{"compound": "Co2Ac3LiO9", "space_group": "P-3m1", "method": "DFT-HSE06", "calculated bandgap [eV]": 2.26}
{"compound": "Sc4SrSi5O17", "space_group": "P21/m", "method": "r²SCAN0", "calculated bandgap [eV]": 7.70}
{"compound": "BaVMoO6", "space_group": "C2", "method": "DFT-HSE06", "calculated bandgap [eV]": 2.51}
{"compound": "Eu3ZnNb2O9", "space_group": "P-3m1", "method": "DFT-r2SCAN", "calculated bandgap [eV]": 0.12}
{"compound": "Y2CoVN4", "space_group": "P-1", "system": "no spin", "method": "DFT-r2SCAN", "calculated bandgap [eV]": 0.08}
{"compound": "Na5PS4F2", "space_group": "Amm2", "method": "DFT-r2SCAN", "calculated bandgap [eV]": 2.92}
{"compound": "CrInO2", "space_group": "R-3m", "method": "DFT-HSE06", "calculated bandgap [eV]": 0.00}
{"compound": "Al28SiC20", "space_group": "C2/m", "method": "DFT-r2SCAN", "calculated bandgap [eV]": 0.00}
{"compound": "CrGeOS", "space_group": "Amm2", "method": "DFT-HSE06", "calculated bandgap [eV]": 0.00}
{"compound": "NbPb2Tl3S6", "space_group": "C2/m", "method": "DFT-HSE06", "calculated bandgap [eV]": 1.16}
{"compound": "MoPa2PbO8", "space_group": "Cmmm", "method": "DFT-HSE06", "calculated bandgap [eV]": 2.03}
{"compound": "Ni3Pt4", "space_group": "R3", "system": "non-spin-polarized", "method": "HSE12s", "calculated bandgap [eV]": 0.00}
{"compound": "ordered NbAs0.125P0.875", "space_group": "Cmm2", "system": "(010) biaxial strain, ε = +0.8%", "method": "DFT-HSE06", "calculated bandgap [eV]": 0.00}
{"compound": "GaCu2Fe", "space_group": "P4/mmm", "system": "at the lattice parameters of FeNi2Ga", "method": "DFT-HSE06", "calculated bandgap [eV]": 0.00}
{"compound": "Ba2CdSe3", "space_group": "Pnma", "method": "DFT-HSE06", "calculated bandgap [eV]": 2.59}
{"compound": "SnNiFe", "space_group": "F-43m", "method": "WC", "calculated bandgap [eV]": 0.00}
{"compound": "Nb4CaO8", "space_group": "Cm", "method": "DFT-r2SCAN", "calculated bandgap [eV]": 0.00}
{"compound": "PuPdSn", "space_group": "P63/mmc", "method": "DFT-HSE06", "calculated bandgap [eV]": 0.00}
{"compound": "Cu5O2(AsO4)2", "space_group": "P-1", "method": "r²SCAN+U", "calculated bandgap [eV]": 1.64}
{"compound": "BiCu3S4", "space_group": "I-42m", "method": "r²SCAN+SOC", "calculated bandgap [eV]": 0.00}
{"compound": "CdP4", "space_group": "P21/c", "method": "DFT-HSE06", "calculated bandgap [eV]": 1.06, "expt.": "optical gap 1.0 eV (monoclinic, polycrystal, 300 K, optical absorption edge)"}
{"compound": "VInCaF6", "space_group": "P312", "method": "PBEsol+SOC", "calculated bandgap [eV]": 0.00}
{"compound": "Pt3PdS4", "space_group": "Fmmm", "method": "mBJ", "calculated bandgap [eV]": 0.48}
{"compound": "ReTaSi", "space_group": "Ima2", "method": "DFT-r2SCAN", "calculated bandgap [eV]": 0.00, "expt.": "band gap 0 eV (a metal, no gap)"}